First-principles data

hafnium iridium germanide Hf<sub>4</sub>Ir<sub>7</sub>Ge<sub>6</sub> (Im-3m, No. 229) / r2SCAN / volume per atom 15.9 A^3/atom
Ca-Cu-Al-Ga compound Ca<sub>2</sub>Cu<sub>3</sub>AlGa<sub>4</sub> (P-4m2, No. 115) / PET-OMat-S (machine-learned potential) / elastic constant C<sub>44</sub> 32.43 GPa / ν<sub>VRH</sub> 0.330 / longitudinal wave speed c<sub>L</sub> in a polycrystal 4.388 km s⁻¹ / polycrystalline transverse sound velocity 2.212 km s⁻¹ / elastic Debye temperature θ<sub>D</sub> 280.0 K
tantalum germanide TaGe (P2<sub>1</sub>3, No. 198) / LDA / net magnetic moment μ 0.00 Bohr magnetons per atom
Bi3In5S12 (C2/m), interstitial In / HSE06 / ε(3+/1+) − E<sub>v</sub> 1.14 eV / E<sub>c</sub> − ε(3+/1+) 0.95 eV
calcium bismuth oxide CaBiO<sub>3</sub> (R3, No. 146), at a pressure of 5 GPa / r2SCAN / static dielectric constant κ 16.8
strontium scandium selenide SrSc<sub>2</sub>Se<sub>4</sub> (Fd-3m, No. 227) / PBEsol, with HSE06's band energies / acoustic-phonon share of the inverse hole mobility 1/μ<sub>h</sub> (nearest 5%) 10 % / hole transport relaxation time τ<sub>h</sub> 4 fs / full-matrix-element hole mobility along the axis where it is largest 3 cm²/(V s) / thermopower magnitude at a hole density of 10¹⁸ cm⁻³ from the same model 660 μV/K / hole density-of-states effective mass (HSE06 bands) 7.33 m0 / density-of-states-mass-weighted hole mobility 61 cm²/(V s)
cupric oxide (P4<sub>2</sub>/mmc, No. 131) / r2SCAN / ratio of bulk modulus to shear modulus 5.66 / compressional wave velocity 5.80 km s⁻¹ / transverse speed of sound 2.19 km s⁻¹ / average sound speed v<sub>avg</sub> 2.49 km s⁻¹ / θ<sub>Debye</sub> 336 K / lower limit of lattice thermal conductivity 1.2 W m-1 K-1 [measured: CuO (C2/c): Debye temperature 390 K (calorimetric, low-temperature heat capacity)]
Mg5Zn4Al4 (I4/m) / r2SCAN / imaginary part of the interband dielectric function at 3 eV 7.6 / imaginary part of the interband dielectric function at 5 eV 1.8
MnP-type iridium monosilicide (Pnma, No. 62) / PBEsol / elastic Debye temperature θ<sub>D</sub> 377.9 K
yttrium scandium indium nitride YSc<sub>4</sub>InN<sub>6</sub> (Pmmm, No. 47) / PBEsol / calculated min. direct gap 0.380 eV
MnNi6Zn (P4/mmm), j: 0.2, double counting: fixed, bands: pbesol, kelvin: 600 / PBEsol+DMFT at 600 K with J = 0.2 eV and a fixed double counting, paramagnetic / E<sub>g</sub> (DMFT, paramagnetic) 0.0 eV / DMFT mass enhancement 1.72 / Sommerfeld coefficient γ per formula unit from DMFT 58.8 mJ/(mol K²) / max. long-lived local moment m<sub>z</sub> (DMFT, PM phase) 0.77 μ_B / maximum root-mean-square z component of the instantaneous local moment in DMFT 1.83 μ_B
scandium ruthenium antimonide ScRuSb (P-62m, No. 189) / r2SCAN / wavelength of the dip in reflectivity 660 nm / R at the reflectance dip 45 %
antifluorite magnesium stannide (Fm-3m, No. 225) / HSE06 / volume per atom 25.8 A^3/atom [measured: volume 25.80 Å³/atom (diffraction)]
amorphous Al71Nb29 oxide / r²SCAN+rVV10 (remark: a learned potential made the glass; this method failed its lab check; its conductivities tend to be low) / k<sub>AF</sub> (T = 600 K) 1.37 W m-1 K-1
Ti6IrP2 (P-62m) / r2SCAN / stiffness coefficient c<sub>11</sub> 268 GPa / stiffness coefficient c<sub>12</sub> 116 GPa / stiffness coefficient c<sub>13</sub> 113 GPa / stiffness coefficient c<sub>33</sub> 200 GPa / stiffness coefficient c<sub>44</sub> 101 GPa
YCr2S4 (Imma) / r2SCAN / average QTAIM atomic volume of Y 14.0 Å^3 / average QTAIM atomic volume of Cr 10.7 Å^3 / average QTAIM atomic volume of S 26.8 Å^3
yttrium oxyborate (Cmc2<sub>1</sub>, No. 36) / r2SCAN (remark: signs depend on the cell's orientation) / piezoelectric strain constant d15 0.5 pC/N / piezoelectric strain constant d24 -8.8 pC/N / piezoelectric strain constant d31 -0.9 pC/N / piezoelectric strain constant d32 -3.9 pC/N / piezoelectric strain constant d33 -0.1 pC/N
HfGa3 (Pm-3m) / r2SCAN / spectral reflectance R(λ) at 450 nm 62 % / spectral reflectance R(λ) at 550 nm 56 % / spectral reflectance R(λ) at 633 nm 65 % / spectral reflectance R(λ) at 650 nm 67 %
Gd<sub>4</sub>Se<sub>4</sub>Te<sub>3</sub> (C2/m, No. 12), Mössbauer signal from 155Gd nuclei / r²SCAN+rVV10 / Gd isomer shift relative to the SmPd<sub>3</sub> source 0.56 mm/s / signed quadrupole coupling constant (QCC) of Gd 2.17 mm/s / V<sub>zz</sub> at the Gd nucleus 4.93 ×10²¹ V/m² / Gd quadrupolar asymmetry parameter η<sub>Q</sub> 0.23
calcium manganese oxide Ca<sub>2</sub>Mn<sub>3</sub>O<sub>8</sub> (C2/m, No. 12), evaluated at temperature T = 600 K / r²SCAN+U / intragrain lattice thermal conductivity along a for a grain size of 100 nm 4.3 W m-1 K-1 / b-axis lattice thermal conductivity of a single 100 nm grain 6.5 W m-1 K-1 / lattice thermal conductivity along the c axis within a single 100 nm grain 7.0 W m-1 K-1
barium tellurite (P2<sub>1</sub>/c, No. 14) / r²SCAN+rVV10 / per-atom electron population of the occupied O(2p) states 5.1 / oxygen 2p band centre (filled states only, valence band top at zero) -1.96 eV
C<sub>14</sub>H<sub>11</sub>NO<sub>2</sub>S (P-1, No. 2) / r²SCAN+rVV10 shifted to the HSE06 gap / long-wavelength limit of the optical refractive index n<sub>∞</sub> 1.80 / ε<sub>∞</sub> 3.24 / index of refraction n for 589 nm light 1.85 / double refraction at long wavelengths 0.204 / refractive-index anisotropy at 589 nm 0.239 / Abbe number 23
KNi3(PO4)(P2O7) (P21/c) / r²SCAN+U / bulk modulus B 86 GPa
Ga2Se2S (Cm), -4.5% biaxial strain in the (100) plane, other dimensions held / r²SCAN+D3(BJ) / strain energy per atom 49.77 meV atom⁻¹ / mean in-plane normal stress in the tension-positive convention -8.810 GPa
C16H11OCl (P1) / r²SCAN+rVV10 / V<sub>zz</sub> at the O nucleus -15.8 ×10²¹ V/m² / O quadrupolar asymmetry parameter η<sub>Q</sub> 0.09 / magnitude of e²qQ/h at the O site 9.79 MHz / highest NQR transition frequency for O 2.93 MHz / V<sub>zz</sub> at the Cl nucleus 34.4 ×10²¹ V/m² / Cl quadrupolar asymmetry parameter η<sub>Q</sub> 0.12
Ti4PSe5 (C2/m) / r2SCAN / volume-specific absorption cross-section σ<sub>abs</sub>/V of a small sphere in H₂O (400–700 nm) 18 μm²/μm³ / volume-specific absorption cross-section σ<sub>abs</sub>/V of a small sphere in H₂O (700–1350 nm) 6.9 μm²/μm³
ZrRhPt (P63/mmc), on the lattice of TiRhPt / HSE12s / calculated band gap 0.00 eV
Cr<sub>2</sub>IO<sub>4</sub>P (P2<sub>1</sub>/c, No. 14) / r²SCAN+U / rms vibrational amplitude of O in the a direction at 298 K 0.098 Å / rms vibrational amplitude of O in the b direction at 298 K 0.095 Å / root-mean-square displacement of oxygen along the c axis at 298 K 0.077 Å / rms vibrational amplitude of I in the a direction at 298 K 0.108 Å / rms vibrational amplitude of I in the b direction at 298 K 0.129 Å / root-mean-square displacement of iodine along the c axis at 298 K 0.106 Å
Pt<sub>2</sub>S<sub>2</sub>Se<sub>4</sub>Zr (P3m1, No. 156) / rVV10 / lowest q = 0 optical phonon frequency ν<sub>opt</sub> (minus sign if imaginary) 25.96 cm-1
Ca-Ni compound CaNi (R-3m, No. 166) / r²SCAN+rVV10 / lightness (L*) 71 / a* 2 / colour coordinate b* -5
TiSn4Se10 (C2/m), sheet, 1 layer / HSE06+D3 / cleavage energy 0.22 J/m²
beta-vanadium pentoxide (P2<sub>1</sub>/m, No. 11), +2.4% equibiaxial strain in (001), other strain components zero / rVV10 / lowest q = 0 optical phonon frequency ν<sub>opt</sub> (minus sign if imaginary) 62.56 cm-1